Calculated properties

YTh2 (space group P6/mmm) | r2SCAN | volume: 33 Å³ per atom
KNa2AgO2 (space group I4/mmm) | PBEsol | volume: 17 Å³ per atom
Cr4ZnC2As (space group P-6m2) | r2SCAN | volume: 12 Å³ per atom
NbCo3NiAg (space group Cm), ordered, space group Cm, 33% unlike pairs | PBEsol | volume: 12 Å³ per atom
Ta3Sn (space group Pm-3n), -1% biaxial strain in the (110) plane | PBEsol | volume: 18 Å³ per atom [measured: unstrained Ta3Sn (Pm-3n): volume 18.36 Å³/atom (diffraction)]
CaInBr3 (space group Cmcm) | r²SCAN+rVV10 | volume: 32 Å³ per atom
SrV2TeO8 (space group C2/m) | r2SCAN | volume: 16 Å³ per atom [measured: SrV2TeO8 (P-1): volume 14.86 Å³/atom (293 K, diffraction)]
Ba6AsTe2Cl3 (space group C2/m) | r²SCAN+rVV10 | volume: 36 Å³ per atom
Al4CON2 (space group I-42m) | r2SCAN | volume: 11 Å³ per atom
Mg3Pt12In (space group P4/mmm) | r2SCAN | volume: 15 Å³ per atom
Mg2PtGa3 (space group P63/mmc) | r2SCAN | volume: 17 Å³ per atom
gallium chloride (GaCl3) (space group P-1), at 8 gigapascals | vdW-DF3-opt2 | volume: 20 Å³ per atom [measured: GaCl3 (C2/m) at ambient pressure: volume 29.31 Å³/atom (diffraction)]
C14H8Cu2N6O (space group C2/c) | r²SCAN+rVV10 | volume: 11 Å³ per atom
EuSnS2 (space group P21/c) | r²SCAN+rVV10 | volume: 25 Å³ per atom
Sn6As2Se3S (space group C2/m) | r²SCAN+rVV10 | volume: 25 Å³ per atom
C15H14N4O (space group P21) | r²SCAN+rVV10 | volume: 10 Å³ per atom
BaPdGe3 (space group I4mm), at 1 gigapascals | LDA | volume: 20 Å³ per atom
Ga2TeSe (space group Ima2), ε_biax = +1.5% in the (001) plane | MACE-MPA-0 (machine-learned potential) | volume: 28 Å³ per atom
V2Pd (space group P4/nmm) | LDA | volume: 13 Å³ per atom
SbAsSe4 (space group P21) | r²SCAN+rVV10 | volume: 27 Å³ per atom
VFeRhIr (space group I-4m2) | r2SCAN | volume: 13 Å³ per atom
TaNi5 (space group P-62m), -3% uniaxial strain parallel to [0001] | optB86b-vdW | volume: 11 Å³ per atom
MnP-type rhodium monogermanide | MACE-MPA-0 (a learned potential that was trained on PBE), at its own relaxed structure and not DFT's | volume: 15 Å³ per atom [measured: volume 15.01 Å³/atom (diffraction)]
Fe2AlGe (space group P4/mmm) | PBEsol | volume: 11 Å³ per atom
In2Sb2Te5Se (space group Pm) | BEEF-vdW | volume: 34 Å³ per atom
GaZr4Se8 (space group R-3m) | r²SCAN+rVV10 | volume: 26 Å³ per atom
MgScAl6 (space group P4/mmm), ε_biax = -0.5% in the (001) plane | PBEsol | volume: 17 Å³ per atom
PbBiO2Cl (space group Cmcm) | B3LYP | volume: 21 Å³ per atom [measured: volume 19.49 Å³/atom (diffraction)]
Ag2HgGeS3Se (space group Cm) | r2SCAN | volume: 24 Å³ per atom
molybdenum(V) fluoride (MoF5) (space group C2/c) | rVV10 | volume: 14 Å³ per atom [measured: MoF5 (C2/m): volume 14.65 Å³/atom (diffraction)]
YZr2Ni (space group P4mm) | HISS+SOC | volume: 22 Å³ per atom
BaCa3O4 (space group Cmmm) | PBEsol | volume: 15 Å³ per atom